Simulation summary

Task: estimate the r²SCAN+rVV10 result for PSe (C2/m, monoclinic).
Answer: ΔE_hull 76 meV per atom, cohesive energy per atom 3.13 eV per atom and crystal density 3.33 g/cm3

Task: estimate the HSE06 result for CuNNi3 (Pm-3m, cubic).
Answer: minimum optical phonon frequency ω_min at the Γ point (imaginary modes negative) 165.1 cm⁻¹

Task: estimate the r²SCAN+rVV10 result for GeI2Lu2 (R-3m, rhombohedral).
Answer: volume per atom 30.6 Å³ per atom

Task: estimate the r2SCAN result for GaIr2Ti3 (P4/mmm, tetragonal).
Answer: optical absorption per unit volume of a small spherical particle in water between 400 and 700 nm 8.6 μm²/μm³ and optical absorption per unit volume of a small spherical particle in water between 700 and 1350 nm 4.1 μm²/μm³

Task: estimate the r2SCAN result for Cu3HgPd2 (P-3m1, trigonal).
Answer: crystal density 11.91 g/cm3, ⟨dNN⟩ 2.597 Å, lattice parameter a 4.291 Å, unit cell dimension c 5.278 Å, average distance from Pd to its 8 nearest neighbors 2.622 Å and average distance from Hg to its 8 nearest neighbors 2.653 Å

Q: What does r2SCAN give for Cu4MnS4 (I-42m)?
A: The formation enthalpy is -0.45 eV per atom.

Q: What does r2SCAN give for La2PdSi3 (P6/mmm, hexagonal)?
A: The electric field gradient Vzz at Pd is 11.9 ×10²¹ V/m², the palladium electric field gradient (EFG) asymmetry parameter is 0.00, the magnitude of the Pd quadrupole coupling constant is 190 MHz, the maximum palladium nuclear quadrupole resonance (NQR) frequency is 57.0 MHz, the electric field gradient Vzz at Si is 2.05 ×10²¹ V/m² and the silicon electric field gradient (EFG) asymmetry parameter is 0.11.

Task: estimate the PBEsol result for ordered Y2Se0.5Te2.5 (C2/m, monoclinic).
Answer: volume per atom 32.1 Å³ per atom

Task: estimate the HSE06 result for CMo6N7Nb2 (P3m1, trigonal).
Answer: electronic density of states near the Fermi level (within about 0.4 eV) 0.259 states/eV per atom

Q: What does r²SCAN+D3(BJ) give for a nanosheet of Bi2S3Sb2Te3 (P2/m, monoclinic) (1-layer-thick film)?
A: The cleaving energy is 0.30 J/m².

Task: estimate the r²SCAN+rVV10 result for Cs2LiBi (Cmcm).
Answer: m*_DOS (electrons) 0.19 m₀, conduction-band effective DOS at 300 K 2.1e+18 per cm³, energy difference between the first and second conduction bands 0.47 eV, effective mass of a hole (m*h) 3.7 m₀, mh* (DOS) 11 m₀ and effective valence band density of states (300 K) 8.8e+20 per cm³

Q: What does r2SCAN give for BaPt3 (R-3m, rhombohedral)?
A: The DOS(EF) (with SOC) is 0.51 per eV per atom.

Q: What does r²SCAN+U give for Cr2MoO6 (P-421m)?
A: The magnetic moment is 0.67 μB/atom.

Task: estimate the r2SCAN result for GaRu2Sc (Fm-3m, cubic).
Answer: ε2^inter(0.5 eV) 146, ε2^inter(0.75 eV) 47, ε2^inter(1 eV) 27, ε2^inter(1.25 eV) 23, ε2^inter(1.5 eV) 9.2 and ε2^inter(2 eV) 4.4

Task: estimate the HSE06 result for Ag7Ir (Fm-3m, cubic).
Answer: bulk modulus B0 113 GPa

Task: estimate the EAM (force field) result for MoPd3 (R-3m, rhombohedral) (sheared by +4.5% between the [1-100] and [11-20] axes).
Answer: E_strained − E_unstrained 4.096 meV per atom and shear stress 1.914 GPa

Q: What does LDA give for ZnAl2Se4 (P-42m)?
A: The volume per atom is 23.0 Å³ per atom.
Measurements on ZnAl2Se4 (I-4) find a volume of 23.58 Å³/atom (diffraction).

Task: estimate the r²SCAN+U+rVV10 shifted to the HSE06 gap result for Cl6Na2TiTl (P1, triclinic).
Answer: computed absorption onset relative to the band gap 0.15 eV, direct optical absorption onset E_onset at 10 μm⁻¹ 4.70 eV, optical absorption coefficient for vertical transitions at a wavelength of 589 nm 0.00 per μm and ideal solar cell efficiency η (thickness L = 0.5 μm, direct absorption) 2.8 %

Task: estimate the Boltzmann equation in r²SCAN+rVV10 result for S2SeTeW2 (Cm, monoclinic).
Answer: coherence fraction κC/(κP + κC) at 300 K from r2SCAN BTE calculations 0.16 %, ratio of largest to smallest principal lattice thermal conductivity at 300 K from the phonon Boltzmann equation at the r²SCAN level 19.73, lattice thermal conductivity along the least conductive direction at 300 K (BTE, r2SCAN) 2.32 W/(m·K), mean relative phonon linewidth at 300 K (BTE, r2SCAN) 0.21 % and direction-averaged lattice thermal conductivity κL at 300 K from dispersion-corrected r2SCAN 29.5 W/(m·K)

Task: estimate the r2SCAN result for Au3Cu4Mg2 (C2/m, monoclinic).
Answer: unscreened intraband plasma energy 7.29 eV, unscreened plasma energy (minimum over polarisation directions) 6.59 eV, −Re(ε)/Im(ε) at a wavelength of 633 nm 2.3, solar absorptance αs (opaque) 22 %, light transmittance τv of a 10 nm layer 44 % and width of the hyperbolic region 0.00 eV

Q: What does PBEsol give for CaINaTe (R3m, rhombohedral)?
A: The hole effective mass (harmonic mean over directions) is 0.703 m₀, the shear modulus (VRH average) is 11.78 GPa, the aggregate Young's modulus Y (VRH) is 29.93 GPa, the C11 is 42.88 GPa and the C12 is 14.60 GPa.

Q: What does r²SCAN+D4 give for 8H-silicon carbide (P63mc, hexagonal) (at 6 GPa)?
A: The volume per atom is 10.0 Å³ per atom.
In experiments on SiC (8-layer polytype, P63mc) at ambient pressure, the volume is 10.34 Å³/atom (diffraction).

Task: estimate the r2SCAN result for the (111) surface of TaBP2O9 (I-4c2) (remark: may be polar).
Answer: surface energy 1.54 J/m²

Q: What does PBEsol give for AgLiZn2 (Fm-3m, cubic)?
A: The volume per atom is 14.4 Å³ per atom.

Q: What does r²SCAN+rVV10 give for Mg2CdBr6·12H2O (R-3, rhombohedral)?
A: The stiffness matrix element C15 is -1.5 GPa.

Q: What does r²SCAN+rVV10 give for MoSe2Te2W (P-3m1, trigonal)?
A: The bulk modulus B0 is 46 GPa.

Task: estimate the r2SCAN result for CrMnFeSb (F-43m).
Answer: stiffness matrix element C11 133 GPa, stiffness matrix element C12 89.9 GPa and stiffness matrix element C44 90.7 GPa

Q: What does PBEsol give for BrO6PdRb (P312, trigonal)?
A: The minimum optical phonon frequency ω_min at the Γ point (imaginary modes negative) is 68.70 cm⁻¹, the average electronic part of the relative permittivity is 5.060 and the mean long-wavelength refractive index is 2.249.

Q: What does r2SCAN give for Cu5NiZn (Cm, monoclinic)?
A: The number of 3d electrons per nickel atom in filled states is 9.0, the EF-referenced center of mass of the occupied Ni 3d partial DOS is -1.42 eV, the number of 3d electrons per copper atom in filled states is 9.8, the EF-referenced center of mass of the occupied Cu 3d partial DOS is -3.15 eV, the number of 3d electrons per zinc atom in filled states is 10 and the EF-referenced center of mass of the occupied Zn 3d partial DOS is -7.71 eV.

Q: What does r²SCAN shifted to the HSE06 gap with spin–orbit coupling give for BiCuO8W2 (P-1, triclinic)?
A: The computed absorption onset relative to the band gap is 0.10 eV, the direct optical absorption onset E_onset at 10 μm⁻¹ is 2.46 eV, the optical absorption coefficient for vertical transitions at a wavelength of 589 nm is 1.7 per μm and the ideal solar cell efficiency η (thickness L = 0.5 μm, direct absorption) is 21.1 %.

Q: What does HSE06 give for K3CoRh2Se6 (C2/m)?
A: The computed band gap is 1.75 eV.

Task: estimate the r2SCAN result for gadolinium monosilicide on silicon(100), with B segregated at the interface.
Answer: specific interface energy γi 0.86 J/m²